First-principles data

Ta3Ge4Si2 (C222), +2% uniaxial strain along [001] | PBEsol | cell volume per atom: 15.5 Å^3/atom
tetragonal CrB | r²SCAN | cell volume per atom: 8.2 Å^3/atom; vs lab value: CrB (Cmcm): volume 8.50 Å³/atom (diffraction)
α-Ca | r²SCAN | cell volume per atom: 43.1 Å^3/atom; vs lab value: volume 43.63 Å³/atom (299 K, diffraction)
hcp Ag (P6<sub>3</sub>/mmc), under an applied pressure of 1.5 GPa | EAM (force field) | cell volume per atom: 16.9 Å^3/atom; vs lab value: Ag (P63/mmc) at ambient pressure: volume 17.81 Å³/atom (diffraction)
Ba<sub>2</sub>Al<sub>2</sub>WO<sub>8</sub> (P4bm) | r²SCAN | cell volume per atom: 15.5 Å^3/atom
IrS2 (Pa-3) | r²SCAN | cell volume per atom: 15.6 Å^3/atom; vs lab value: IrS2 (Pnma): volume 16.54 Å³/atom (diffraction)
CaHfO<sub>3</sub> (Pnma) | r2SCAN+rVV10 | cell volume per atom: 11.5 Å^3/atom
Hf<sub>2</sub>SeBr<sub>5</sub> (Cm) | rev-vdW-DF2 | cell volume per atom: 29.5 Å^3/atom